First-principles data

With r2SCAN, we obtain for tetragonal SrZnSb₂ [I4/mmm, tetragonal] a calculated gap between filled and empty levels of 0.000 eV.

Calculations on Y3SnS2 [P-3m1] with r2SCAN yield a states at the Fermi level of 0.60 per eV per atom.

Calculations on Pd3Zn7 [C2/m] with r2SCAN yield a plasma frequency of 7.41 eV, a rms Fermi velocity of 10.0 ×10⁵ m/s, a resistivity times mean free path of 9.27 ×10⁻¹⁶ Ω m², a lowest plasma frequency of 6.71 eV, a highest plasma frequency of 7.73 eV and a resistivity times mean free path along best axis of 8.52 ×10⁻¹⁶ Ω m².

Calculations on tetragonal Y₃CdN [P4/mmm, tetragonal] with PBEsol yield a volume of 21.6 Å³ per atom.

Calculations on triclinic C₇H₆ClNO₄S [P1̄, triclinic] with HSE06 yield a calculated least direct gap of 3.86 eV and a calculated band gap with spin-orbit coupling of 3.79 eV.

With r2SCAN, we obtain for tetragonal Fe₃Pt [I4/mmm, tetragonal] a net magnetic moment of 2.32 μB per atom. Experimentally, Fe3Pt (Cu3Au (L1_2) type, ordered, Pm-3m) has a saturation moment per atom of 2.2 μB (extrapolated to 0 K, magnetization).

With HSE06+D3(BJ), we obtain for cinnabar-type HgSe [P3221] (+3% biaxial strain in the (11-20) plane) a lowest optical phonon at the zone centre (negative if imaginary) of 24.04 cm⁻¹.

Calculations on orthorhombic GdNi [Cmcm, orthorhombic] with r2SCAN+D3 yield a formation energy of -0.32 eV per atom. Experiment gives it a formation enthalpy of -60.6 kJ/mol (powder, direct synthesis calorimetry).

Calculations on tetragonal NaRbK₂OI₂ [I4mm, tetragonal] with N12 (remark: doubtful) yield a hole mass (harmonic mean over directions) of 1.770 m_e.

Calculations on orthorhombic YMo₅ [Cmcm, orthorhombic] with r2SCAN yield a calculated band gap of 0.00 eV.

Calculations on trigonal ordered Al₀.₂₅Ga₀.₇₅P [P3m1, trigonal] with ωB97X yield a calculated band gap of 6.54 eV.

Calculations on BaNi4O8 [R-3m] with r2SCAN+U yield a mean phonon frequency (Ba) of 87 cm-1, a mean phonon frequency (Ni) of 337 cm-1 and a mean phonon frequency (O) of 488 cm-1.

With AM05, we obtain for ScZrRh2 [Fm-3m] a density of states within about 0.2 eV of the Fermi level of 0.781 states/eV per atom and a mean Fermi velocity of 4.232 10⁵ m/s.

Calculations on orthorhombic V₁₂AlSb₃ [Pmmm, orthorhombic] with r2SCAN yield a mean Bader charge (V) of 0.35 e, a mean Bader charge (Al) of -0.06 e and a mean Bader charge (Sb) of -1.38 e.

Calculations on orthorhombic V₂Ni₂PtPd [Pmm2, orthorhombic] with PBEsol yield a bulk modulus of 243 GPa.

Calculations on rhombohedral Ta₂AuC [R3̄m, rhombohedral] with r2SCAN yield a unscreened plasma energy of free electrons of 5.57 eV, a least unscreened plasma energy over polarisations of 4.34 eV, a lowest plasmon of 18.35 eV, a plasmonic quality −ε1/ε2 at 633 nm of 0.04, a sunlight absorbed by an opaque piece of 44 % and a daylight through a 10 nm film of 26 %.

With r2SCAN, we obtain for triclinic LaCuW₂O₈ [P1̄, triclinic] a volume of 13.9 Å³ per atom.

Calculations on monoclinic GeSe₂ [P2₁/c, monoclinic] with r2SCAN+D4 yield a density of 4.55 g/cm³ and an energy above competing phases of 9 meV/atom. In the lab, GeSe2 (amorphous) shows a density of 4.22 g/cm³.

With r2SCAN, we obtain for monoclinic AuGeTeO₆ [C2/c, monoclinic] a mean spins with what they induce (Au) of 0.86 μB.

With PET-MAD-S 1.6 (machine-learned potential), we obtain for Ru3ZnAl4 [Pmmm] a bulk modulus of 174 GPa.

Calculations on monoclinic NaTc₃Sb₂ [C2/m, monoclinic] with r2SCAN yield a formation energy of -0.19 eV per atom.

Calculations on tetragonal Li₂CuSiO₄ [I4̄2m, tetragonal] with r2SCAN yield a volume of 10.0 Å³ per atom.

Calculations on Al on Ti's site in Hf3TiO8 [I-42m] with HSE06 yield a transition level above valence band (+3/+1) of 0.99 eV, a transition level below conduction band (+3/+1) of 4.17 eV, a transition level above valence band (+1/-1) of 1.09 eV and a transition level below conduction band (+1/-1) of 4.07 eV.

With vdW-DF-cx, we obtain for tetragonal RuCuGa [P4/nmm, tetragonal] (remark: doubtful: it includes the strain energy of another functional's geometry) a formation energy of -0.11 eV per atom.

With r2SCAN+rVV10, we obtain for amorphous Ge39As29Te32 (remark: a learned potential made the glass) a density of 5.29 g/cm³.

Calculations on trigonal ScCu₂GaO₄ [P3̄m1, trigonal] with r2SCAN (remark: doubtful) yield a lattice thermal conductivity along the c axis at 300 K of 23.98 W/(m K).

Calculations on tetragonal V₂Ru₃Zn [P4/mmm, tetragonal] with r2SCAN yield a spin polarisation at Fermi level of 22 %.

With HSE06, we obtain for monoclinic ZnBeTe₂ [Cm, monoclinic] an electronic permittivity of 7.11, a refractive index of 2.67, a birefringence of 0.020, a reflectance below the gap of 0.207 and an electronic polarisability of 16.1 Å³ per formula unit.

With r2SCAN+rVV10, we obtain for trigonal C₆H₁₅BrN₃NaO₃ [P31c, trigonal] a quadrupole coupling size (O) of 10.2 MHz, a highest NQR line (O) of 2.72 MHz, a field gradient Vzz (N) of -8.88 ×10²¹ V/m², a field gradient's asymmetry (N) of 0.24, a quadrupole coupling size (N) of 4.39 MHz and a highest NQR line (N) of 3.55 MHz.

Calculations on hexagonal Cr₃N [P6₃22, hexagonal] (-3% biaxial strain in the (0001) plane) with PBEsol yield a volume of 9.6 Å³ per atom.

With r2SCAN, we obtain for triclinic Mn₃Co [P1̄, triclinic] a bulk modulus of 105 GPa.

With r2SCAN+U, we obtain for monoclinic Li₄MnGeO₆ [C2, monoclinic] a distance to the next valence band of its spin of 0.12 eV.